Calculated properties

Compound & Space group & System & Theory & Remark & Result & experiment \\
\hline
hcp lanthanum metal & - & -0.75% biaxial strain in the (10-10) plane & PBEsol+SOC & doubtful & ⟨vF⟩ 2.868 10⁵ m/s & - \\
ordered Hf0.25Zr0.5Ti0.25O2 & Cmm2, #35 & - & GW (G₀W₀@PBEsol) & - & theoretical Eg 4.30 eV & - \\
GaAlN2 & R-3m & +1.6% uniaxial strain along [0001] & GGA-PBEsol & - & compression modulus 236 GPa & - \\
2-nm TiN containing Sc-doped Σ5(210) grain boundaries & - & - & PBE with saddles & - & log10 of the time-to-failure (TTF) in h 2.78; Cu solution energy 0.803 eV; Em(Cu) 0.928 eV; grain boundary energy (GBE) 1.66 J/m^2 & - \\
Al4CuAu (100) surface & I422, #97 & 12.3 Å film & GGA-PBEsol & - & mean distance to the closest neighbouring atom 2.545 Å; separation of the film's two opposite outermost atomic planes 10.58 Å; minimum nearest-neighbour distance 2.486 Å & - \\
BaGe2I4 & P-3m1, #164 & - & r2SCAN+rVV10 & - & E_f -0.86 eV per atom & - \\
In2Al2NAs2Sb & Pmm2, #25 & - & GGA-PBE & - & E_f -0.14 eV per atom & - \\
Au2Gd & I4/mmm, #139 & - & r2SCAN meta-GGA & - & largest local moment 7.09 μB; magnetisation μ0M 0.00 T; abs(P(EF)) 0.0 %; lowest energy among non-FM spin configurations, referenced to FM -8 meV per magnetic atom & - \\
Cs5GdTeSe3 & Pmn21 & - & GGA-PBE & - & theoretical minimum direct energy gap 1.71 eV & - \\
ZnPd3Ni & P4/nmm, #129 & - & r2SCAN meta-GGA & the magnetic order is undecided & largest local moment 0.91 μB; magnetisation μ0M 0.18 T; abs(P(EF)) 35 %; lowest energy among non-FM spin configurations, referenced to FM 0.4 meV per magnetic atom & - \\
MoSi3C4 & P3m1, #156 & neutral V_Si (site 3 of 3), 32-atom cell & r2SCAN meta-GGA & - & average nearest-neighbor outward relaxation at the defect site 0.182 Å; maximum host-atom displacement Δr_max 0.224 Å & - \\
stannic fluoride (SnF4) & R3m, #160 & - & r2SCAN meta-GGA & - & V/N 12.0 Å³ per atom & SnF4 (I4/mmm): volume 13.01 Å³/atom (diffraction) \\
InAlN2 & R3m & +1.6% biaxial strain in the (0001) plane, other dimensions held & GGA-PBEsol & - & theoretical Eg 0.77 eV & Al0.5In0.5N (alloy, wurtzite, P63mc): optical gap 2.56 eV (film, sputtered on sapphire, degenerate n-type 10^20-10^21 cm-3, Burstein-Moss shifted) \\
dilithium imide (Li2NH) & Pmmn, #59 & - & r2SCAN+D3 & - & V/N 7.8 Å³ per atom & - \\
HgCd2S2Se & P3m1, #156 & - & GLLB-SC & - & hole eff. mass (directional harmonic avg.) 0.204 m0 & - \\
W3SnO8 & Immm, #71 & - & LAK & - & DOS within ~0.4 eV of EF 0.428 states/eV per atom & - \\
LiZrS2 & R-3m & - & r2SCAN+rVV10 & - & spectral width of the transparent region above the lowest plasmon frequency 0.70 eV; hyperbolic bandwidth 1.08 eV; chroma C* 28; CIE 1976 lightness (L*) 44; a* (CIE 1976 L*a*b*) 2; b* component in CIE L*a*b* color space -28 & - \\
ordered Ga0.8Al0.2Sb0.2P0.8 & Cm, #8 & - & HSE06 hybrid DFT & - & theoretical Eg 1.50 eV & - \\
tetragonal hafnium(II) hydride & - & - & GGA-PBEsol & - & product λ⟨ω²⟩ of EPC constant and mean square phonon frequency 796 meV²; logarithmic average phonon frequency ω_log 16.4 meV & - \\
TlLi2NaCl6 & C2/m, #12 & - & r2SCAN+rVV10 & - & ρ_calc 3.34 g cm⁻³; signed distance to the hull of all other phases (positive above) 30 meV per atom; cohesive energy (E_coh) 3.09 eV per atom & - \\
AlBP2 & R3m, #160 & on the lattice of GaBP2 & DFT-LDA & - & theoretical Eg 0.48 eV & - \\
ScZr2In & P4/mmm & - & r2SCAN meta-GGA & - & net spin moment 0.00 μB per atom & - \\
Ba2P & R-3m, #166 & - & r2SCAN+rVV10, from the optical spectrum & - & intraband plasma energy ħω_p 1.96 eV & - \\
tetragonal bismuth(III) oxyiodide & P4/nmm, #129 & - & PBE+D3(BJ) & - & total (electronic + ionic) dielectric constant 43.6 & - \\
PdMg2Eu & Cmcm, #63 & - & GGA-PBE & - & G 22 GPa; Young's modulus 56 GPa & - \\
IrMg & Pm-3m, #221 & - & r2SCAN meta-GGA & - & G 69 GPa; Young's modulus 180 GPa & - \\
CdPt & P4/mmm, #123 & - & GGA-PBE & - & V/N 17.5 Å³ per atom & - \\
potassium hexachloromanganate(IV) (K2MnCl6) & Fm-3m, #225 & - & r2SCAN meta-GGA & - & largest local moment 2.91 μB; magnetisation μ0M 0.00 T; lowest energy among non-FM spin configurations, referenced to FM -4 meV per magnetic atom & - \\
NiFeS4 & P21/c & - & r2SCAN meta-GGA & - & ρ_calc 4.74 g cm⁻³; signed distance to the hull of all other phases (positive above) 14 meV per atom; cohesive energy (E_coh) 3.98 eV per atom & - \\
Sb3In2 (10-11) surface & P-3m1, #164 & 10.7 Å film & GGA-PBE & - & DOS within ~0.2 eV of EF 0.308 states/eV per atom & - \\
ordered CdS0.8Se0.2 & Cm, #8 & - & PET-OMat-S (machine-learned potential) & - & lowest zone-centre optic mode frequency (negative when imaginary) 41.49 cm^-1 & - \\
IrBiSe3 & Pnma, #62 & - & r2SCAN+D4 & - & ρ_calc 9.17 g cm⁻³; signed distance to the hull of all other phases (positive above) 16 meV per atom & - \\